Computed values

When GaAu2Te3 (Cc) is calculated with HSE06 hybrid DFT, the calculated E_gap is 0.0 eV.

We ran r2SCAN meta-GGA on xenotime-type HoAsO4 and found that its Froehlich coupling parameter of the electron polaron is 1.97, its electron polaron binding energy is 124 meV, its polaron mass for electrons is 0.66 mₑ, its hole Fröhlich coupling constant is 5.75 and its effective longitudinal optical phonon frequency is 61 meV.

We ran r²SCAN+rVV10 with HSE06 band edges on interstitial Sn in SnPO3F (P21/c) and found that its zero-phonon transition energy for hole capture by the q = -1 defect is 2.95 eV, its dFC (hole capture, initial charge state -1) is 0.76 eV, its average vibrational quantum for hole capture by a center of charge -1 is 56 meV, its classical barrier height Eb for nonradiative h⁺ capture at q = -1 is 1.59 eV, its peak emission energy Eem for hole capture at charge -1 (if radiative) is 2.19 eV and its emission linewidth at room temperature for hole capture by the -1 charge state is 0.54 eV.

When a Sb3La/a-HfO2 gate stack is calculated with r2SCAN meta-GGA (remark: a learned potential made the glass), the Φm of the separated electrode is 3.076 eV and the work of separation W_sep without relaxation is 1.536 J/m^2.

When Mo2O3F (Cmcm) is calculated with HSE06 hybrid DFT, the calculated band gap in one spin channel is 4.77 eV.

When C4H6N4O (P2_1/c) is calculated with r²SCAN+rVV10, the formation energy is -0.3 eV/atom.

We ran HSE06 hybrid DFT on C10H6Cl3NO2S (P-1) and found that its calculated E_gap is 2.1 eV.

When Al4SrO7 (C2/c) is calculated with r²SCAN+U ΔSCF, scaled to measurement, the estimated position of the lowest-energy 4f–5d absorption of trivalent cerium is 3.98 eV.

When hexagonal GaInO3 is calculated with GGA-PBEsol, the mass per unit volume is 6.687 g/cm3, the average nearest-neighbor distance is 1.991 Å, the cell parameter a is 3.326 Å, the cell length c is 12.05 Å and the average distance from the In site to its 6 nearest neighbors is 2.190 Å. In the lab, GaInO3 (P63/mmc) shows a = 3.31, c = 12.039 Å (diffraction).

We ran r²SCAN + spin-orbit coupling on conduction electrons in BiOS (I4/mmm) (remark: The undoped crystal's own electrons and holes change the coefficient by 10 μV/K or more up to 10¹⁸ per cm³ at 600 K and up to 10¹⁹ at 900 K, and the second set's often at heavier doping and lower temperature too. Those values hang on the gap, and on giving electrons and holes the same relaxation time. r2SCAN usually makes a gap too narrow. HSE06 gives these bands a gap of 0.92 eV) and found that its Seebeck coefficient (1e+18 cm⁻³ doping, 900 K) is -40 μV K⁻¹, its Seebeck coefficient (1e+19 cm⁻³ doping, 900 K) is -165 μV K⁻¹ and its Seebeck coefficient (1e+20 cm⁻³ doping, 900 K) is -149 μV K⁻¹.

When β-GaS (P63/mmc) is calculated with r²SCAN+rVV10, the highest lattice vibrational frequency is 377 cm⁻¹, the mean phonon frequency is 222 cm⁻¹, the θD (from mean phonon frequency) is 426 K, the widest phononic band gap is 65 cm⁻¹, the zero-point vibrational energy is 41.3 meV per atom and the specific heat at constant volume at 298 K is 0.438 kJ/(kg K). As measured, GaS (P63/mmc) has a Debye temperature of 215 K (hexagonal).

When Pt2NiY3 (P2_1/m) is calculated with r2SCAN meta-GGA, the electronic DOS at the Fermi energy is 0.63 per eV per atom.

We ran r²SCAN+rVV10 on Tl2KCs3H6 (P-3m1) and found that its bandgap pressure coefficient αP is -128 meV/GPa, its calculated hydrostatic deformation potential of the gap (dE_g/dlnV) is 1.97 eV, its calculated aV (lowest direct gap) is 1.14 eV and its bulk modulus −V(∂P/∂V) is 15.4 GPa.

When KCs3Po2O6 (P-3m1) is calculated with r²SCAN+rVV10, the number of electrons in occupied 5p states per Cs atom is 5.9, the centroid of the occupied Cs 5p PDOS (E_VBM = 0) is -6.54 eV, the number of electrons in occupied 3p states per K atom is 6.0, the centroid of the occupied K 3p PDOS (E_VBM = 0) is -11.11 eV, the number of electrons in occupied 6p states per Po atom is 2.1 and the centroid of the occupied Po 6p PDOS (E_VBM = 0) is -2.97 eV.

We ran GGA-PBEsol on Fe substituting for Co in ScMnCo2C (P2/m) (1 in 12) and found that its energy of substitution is 0.1 eV.

When Ga4InAg3Sr2 (P-4m2) is calculated with r2SCAN meta-GGA, the Sr 4d partial density of states at the Fermi level per eV per Sr atom is 0.47, the Ag 4d partial density of states at the Fermi level per eV per Ag atom is 0.075, the In 5s partial density of states at the Fermi level per eV per In atom is 0.021, the In 5p partial density of states at the Fermi level per eV per In atom is 0.27, the Ga 4s partial density of states at the Fermi level per eV per Ga atom is 0.051 and the Ga 4p partial density of states at the Fermi level per eV per Ga atom is 0.55.